DFT results

[r2SCAN+U] V2MoSiO6 (space group P1), at 300 K: lattice thermal conductivity within one 100 nm grain (a) = 7.1 W/(m K), lattice thermal conductivity within one 100 nm grain (b) = 7.2 W/(m K), lattice thermal conductivity within one 100 nm grain (c) = 8.1 W/(m K)
[PET-OMAD-S (machine-learned potential)] rocksalt KCl (space group Fm-3m): shear modulus (Hill average) = 9.80 GPa, Young's modulus (Hill average) = 24.86 GPa, elastic constant C11 = 41.25 GPa, elastic constant C12 = 6.20 GPa, elastic constant C44 = 6.51 GPa, Poisson's ratio (Hill average) = 0.268; vs expt.: shear modulus = 9.51 GPa (isotropic average of measured elastic constants), Young's modulus = 24.1 GPa, C11 = 40.9 GPa (single crystal, 298 K, adiabatic), C12 = 7.05 GPa (adiabatic), C44 = 6.3 GPa (300 K), Poisson's ratio = 0.29 (rocksalt)
[r2SCAN with HSE06 band edges] α-Zn2V2O7 (space group C2/c), Al_Zn, under the most favorable growth conditions for the defect (remark: further charges may be stable): formation energy with Fermi level at valence band top (charge +1) = -2.55 eV
[r2SCAN+rVV10] MgCdSe2 (space group Pmc21), at 300 K: frequency below which heat is carried (50%) = 33 cm-1, frequency below which heat is carried (90%) = 81 cm-1
[r2SCAN+rVV10] BiAs2PO6 (space group P-1): energy of formation = -1.4 eV/atom
[r2SCAN, from the Fermi surface] BaHg2Bi (space group Fm-3m): mean plasma frequency = 4.68 eV
[DFT (PBEsol)] Ba2PdCuSb2 (space group P-6m2): lowest optical phonon at the zone centre (negative if imaginary) = 57.05 cm⁻¹, resistivity from phonons at 300 K (along c) = 4654 μΩ cm, electrons' mean free path at 300 K = 13.38 nm
[r2SCAN+rVV10] YSb2 (space group C2/m): mean interband ε2 from 800 to 2500 nm = 24
[r2SCAN meta-GGA] SrAg6Al6 (space group Immm): elastic constant (C44) = 32.5 GPa, elastic constant (C55) = 32.0 GPa, elastic constant (C66) = 33.2 GPa
[DFT (PBEsol)] Al3PAsSb (space group Cm): shear modulus (Hill average) = 36.96 GPa, Young's modulus (Hill average) = 94.10 GPa, Poisson's ratio (Hill average) = 0.273, Vickers hardness (empirical estimate) = 5.580 GPa, longitudinal speed of sound in a polycrystal = 5.763 km/s
[r2SCAN meta-GGA] WMo8 (space group I4/mmm): shear modulus = 131 GPa, Young's modulus = 339 GPa, Poisson ratio = 0.30, density = 11.2 g/cm³, hydrostatic bulk modulus = 279 GPa, universal anisotropy index = 0.21
[r2SCAN with HSE06 band edges] La(CN2)Cl (space group P2_1/m), Va_La: unpaired electrons (charge +1) = 0.00, unpaired electrons (charge -1) = 0.00, unpaired electrons (charge -2) = 1, unpaired electrons (charge -3) = 0.00
[HSE06 hybrid DFT] Li3Tc2O6 (space group C2/m): sizes of the largest moments within atomic spheres (Tc) = 1.00 μB
[r2SCAN+rVV10] (201) In3Se2S2 surface (space group C2/m), outermost layer a half layer of In, subsurface Se: surface energy = 0.3 J/m2
[r2SCAN meta-GGA] NaEuP3O9 (space group P-1): energy above hull = 15 meV/atom, cohesive energy = 5.38 eV/atom, density = 3.72 g/cm³
[r2SCAN+rVV10] CuHg2Be2GaTe6 (space group P222_1): shear modulus = 25 GPa, Young's modulus = 66 GPa
[HSE06 hybrid DFT] CaCu3Ir4O12 (space group Im-3): sizes of the largest moments within atomic spheres (Cu) = 0.69 μB, sizes of the largest moments within atomic spheres (Ir) = 0.45 μB
[r2SCAN meta-GGA] Mg2C3 (space group Pnnm): specific heat at 300 K = 0.997 J/(g K)
[HSE06 hybrid DFT] Cs2KSrPb2Po(CO3)2F3 (space group P3m1): calculated least direct gap = 1.72 eV
[r2SCAN meta-GGA] Sr2YZn4Si4 (space group Immm): permittivity at 633 nm (ε1) = 11, permittivity at 633 nm (ε2) = 14
[r2SCAN meta-GGA] CaYGa2 (space group Amm2): states at the Fermi level per eV per atom of its element (Ca 3d) = 0.27, states at the Fermi level per eV per atom of its element (Y 4d) = 0.56, states at the Fermi level per eV per atom of its element (Ga 4s) = 0.010, states at the Fermi level per eV per atom of its element (Ga 4p) = 0.38
[r2SCAN + SOC] BaSb (space group P-62m), electron transport (remark: The undoped crystal's own electrons and holes change the coefficient by 10 μV/K or more up to 10¹⁹ per cm³ at 600 K and up to 10¹⁹ at 900 K, and the second set's often at heavier doping and lower temperature too. Those values hang on the gap, and on giving electrons and holes the same relaxation time. r2SCAN usually makes a gap too narrow. HSE06 gives these bands a gap of 0.50 eV): Seebeck coefficient at 600 K (doping 1e+18 per cm³) = -291 μV/K, Seebeck coefficient at 600 K (doping 1e+19 per cm³) = -338 μV/K, Seebeck coefficient at 600 K (doping 1e+20 per cm³) = -186 μV/K, Seebeck coefficient at 600 K (doping 1e+21 per cm³) = -74 μV/K
[r2SCAN+rVV10] Cs2ZrBr2F4 (space group I4/mmm): energy above hull = 97 meV/atom, cohesive energy = 4.65 eV/atom, density = 4.27 g/cm³
[r2SCAN meta-GGA] Sc8FeGa3 (space group P6_3mc): resistivity times mean free path along worst axis = 63.7 ×10⁻¹⁶ Ω m², spin polarisation of current = -24 %